Simulation summary

| Compound | Symmetry | System | Functional | Remark | Result | experiment |
|---|---|---|---|---|---|---|
| Sn2AgCuSc2S6 | Cm | +2% uniaxial strain along [100] | r2SCAN meta-GGA | - | cell length a 13.79 angstrom; b-axis lattice constant 3.772 angstrom; c 10.14 angstrom; density ρ 4.356 g cm⁻³; average distance from each atom to its closest neighbor 2.438 angstrom; min. Cu–1NN distance 2.269 angstrom | - |
| CuBi2F12 | P-1 | - | r2SCAN+rVV10 | - | energy above the convex hull 13 meV atom⁻¹; E_coh 3.31 eV atom⁻¹; density ρ 5.93 g cm⁻³; formation energy E_f calculated with spin–orbit coupling (SOC) -1.916 eV atom⁻¹ | - |
| ZnTi3Zr | P-1 | - | r2SCAN meta-GGA | - | maximum spin moment within an atomic sphere 0.21 μB | - |
| Ag2GeP2 | I-42d | - | r2SCAN with spin–orbit coupling | The undoped crystal's own electrons and holes change the coefficient by 10 μV/K or more up to 10¹⁹ per cm³ at 300 K, up to 10¹⁹ at 600 K and up to 10²⁰ at 900 K, and the second set's often at heavier doping and lower temperature too. Those values, of which some even have their sign reversed, hang on the overlap, and on giving electrons and holes the same relaxation time. r2SCAN can close a real gap. HSE06 gives these bands a gap of 0.19 eV | intrinsic carrier concentration at 300 K 5.6e+18 per cm³; intrinsic carrier concentration at 600 K 1.2e+19 per cm³; intrinsic carrier concentration at 900 K 2e+19 per cm³ | - |
| B20 RuSi | - | holes | r2SCAN with spin–orbit coupling | The undoped crystal's own electrons and holes change the coefficient by 10 μV/K or more up to 10¹⁹ per cm³ at 300 K, up to 10²¹ at 600 K and up to 10²¹ at 900 K, and the second set's often at heavier doping and lower temperature too. Those values, of which some even have their sign reversed, hang on the gap, and on giving electrons and holes the same relaxation time. HSE06 gives these bands a gap of 0.64 eV | Seebeck coefficient at 900 K and a carrier concentration of 1e+18 cm⁻³ -35 μV K⁻¹; Seebeck coefficient at 900 K and a carrier concentration of 1e+19 cm⁻³ -33 μV K⁻¹; Seebeck coefficient at 900 K and a carrier concentration of 1e+20 cm⁻³ -13 μV K⁻¹; Seebeck coefficient at 900 K and a carrier concentration of 1e+21 cm⁻³ 129 μV K⁻¹ | - |
| CuCo2Hf3 | Cmmm | - | r2SCAN meta-GGA | - | imaginary part of the dielectric constant due to interband transitions at 0.5 eV 36; imaginary part of the dielectric constant due to interband transitions at 0.75 eV 36; imaginary part of the dielectric constant due to interband transitions at 1 eV 28; imaginary part of the dielectric constant due to interband transitions at 1.25 eV 19; imaginary part of the dielectric constant due to interband transitions at 1.5 eV 15; imaginary part of the dielectric constant due to interband transitions at 2 eV 15 | - |
| hexagonal YB2(11-20)/monoclinic La2Si2O7(011) junction | - | - | r2SCAN+rVV10 | - | shortest interfacial contact distance 2.20 angstrom; interfacial dipole energy 1.75 eV | - |
| AuCuO2 | I4122 | - | r2SCAN meta-GGA | - | cell length a 4.388 angstrom; c 10.62 angstrom | - |
| W3Pr2O12 | C2/c | - | HSE06 hybrid DFT | 4f levels left out | calculated band gap 5.32 eV | - |
| C2H12N6O6S2Zn | Fdd2 | - | r2SCAN+rVV10 | - | electron effective mass along [010] 1.2 mₑ; electron mass parallel to the c-axis 1.5 mₑ; m_e* along a 2.6 mₑ | - |
| NpSe2O6 | P21/c | - | r2SCAN+U | - | saturation magnetization 0.26 T | - |
| Rb2AuAsS4 | P21/m | - | HSE06 hybrid DFT | - | calculated minimum vertical gap between the valence and conduction bands 1.92 eV; calculated E_gap with SO coupling 1.87 eV; calculated SOC-corrected minimum direct gap 1.87 eV | - |
| Ba2Br5 | Ibam | -2.25% biaxial strain in the (001) plane | DFT (PBEsol) | - | min. optical phonon freq. at Γ (imag. as negative) 48.28 cm^-1 | - |
| Re(0001) on a corundum-structured Al2O3(01−12) substrate | - | - | r2SCAN+rVV10 with HSE06 band edges | - | electron Schottky barrier 4.01 eV | - |
| epsilon-FeSi | P213 | - | r2SCAN meta-GGA | - | Drude plasma frequency 1.64 eV; RMS Fermi velocity 1.90 ×10⁵ m/s; ρλ 35.2 ×10⁻¹⁶ Ω m² | - |
| MnBa4Sb3O12 | Im-3m | - | r2SCAN+U | - | volume 14.3 Å3/atom | - |
| Heusler GaHfNi2 (110) surface | - | outermost layer GaHfNi2, subsurface GaHfNi2 | r2SCAN meta-GGA | - | Ni surface-atom displacement along the outward normal, referenced to the slab center -0.11 angstrom; Hf surface-atom displacement along the outward normal, referenced to the slab center 0.12 angstrom; Ga surface-atom displacement along the outward normal, referenced to the slab center -0.01 angstrom | - |
| Bi2Sc2Ba2S | I4/mmm | - | HSE06 hybrid DFT | - | calculated band gap 0.00 eV | - |
| RuBeSi | I4mm | - | SevenNet-l3i5+D3(BJ) (machine-learned potential) | - | compression modulus 248 GPa | - |
| SrLi4N2 | I41/amd | at 300 K | r2SCAN meta-GGA | - | 3rd-order/2nd-order force ratio in percent for thermal displacements with classical statistics 18; % of heat-carrying phonon scattering from 4ph processes 6; percent of lattice heat conduction due to interband phonon tunneling 8 | - |
| BaSr2TcO6 | Pc | - | r2SCAN meta-GGA | - | magnetic moment 0.10 Bohr magnetons per atom | - |
| a-O-Al (40 at.% Al, balance O) | - | titanium substituting for aluminum (Ti_Al) | HSE06 hybrid DFT | this method missed its lab check; a learned potential made the glass; only 2 of 6 sites gave a value | σ of the vertical level E − E_V over sites, q = 0 → -1 0.22 eV | - |
| H3OBr | R3m | sheet, 3 layers | HSE06+D3 | - | cleavage energy E_cl 0.19 J m-2 | - |
| Mg3CdGeO6 | R3m | - | PET-OMat-S (machine-learned potential) | - | min. optical phonon freq. at Γ (imag. as negative) 37.35 cm^-1 | - |
| K2FeF5 | C2/m | - | r2SCAN+U | - | volume 14.9 Å3/atom | volume 15.10 Å³/atom (296 K, diffraction) |
| NdFe3B4O12 (01-12) surface | R32 | outermost layer a half layer of O, subsurface FeB, a half layer of O and O, from the bulk band edges | HSE06 hybrid DFT | 4f levels left out | E_vac − E_CBM 3.74 eV | - |
| GeSb3Te6 | P21/m | - | r2SCAN+rVV10 | - | elongation of the Wulff shape 1.1; equilibrium morphology flatness 1.557; area fraction of the dominant facet family in the Wulff shape 33 %; weighted surface energy of the Wulff shape 0.27 J m-2; 5 nm particle formation energy 0.021 eV atom⁻¹; Wadell sphericity of the Wulff polyhedron 0.89 | - |
| Cr2Ni3O8 | C2221 | at 300 K | r2SCAN+U | - | κ_L 10 W m-1 K-1; phonon thermal conductivity of the isotopically pure crystal 10 W m-1 K-1; lattice thermal conductivity at a crystallite size of 100 nm 5.8 W m-1 K-1; lattice thermal diffusivity (D_lat) 3.4 mm²/s; constant-volume heat capacity 2.97 MJ/(m³ K); mode-heat-capacity-weighted average anharmonic linewidth as a percentage of frequency 1.6 | - |
| MoRh2Al8 | Immm | - | r2SCAN meta-GGA | - | average interband dielectric loss factor ε″ over the 800–2500 nm band 19 | - |
| MoKSbO5 | P21/c | - | r2SCAN meta-GGA | - | calculated band gap 3.67 eV | - |
| NiPd4 | R-3m | spins ferromagnetic | BEEF-vdW | - | density of states N(E) averaged over approximately E_F ± 0.4 eV 1.559 states/eV per atom; spin polarisation of the electronic states near the Fermi level -36.12 %; largest single-site spin moment (m_max) 0.928 μB | - |
| ordered BaTe0.5Se0.5 | R3m | - | r2SCAN+rVV10 | - | avg. Bader charge (Ba) 1.41 e; avg. Bader charge (Te) -1.39 e; avg. Bader charge (Se) -1.44 e | - |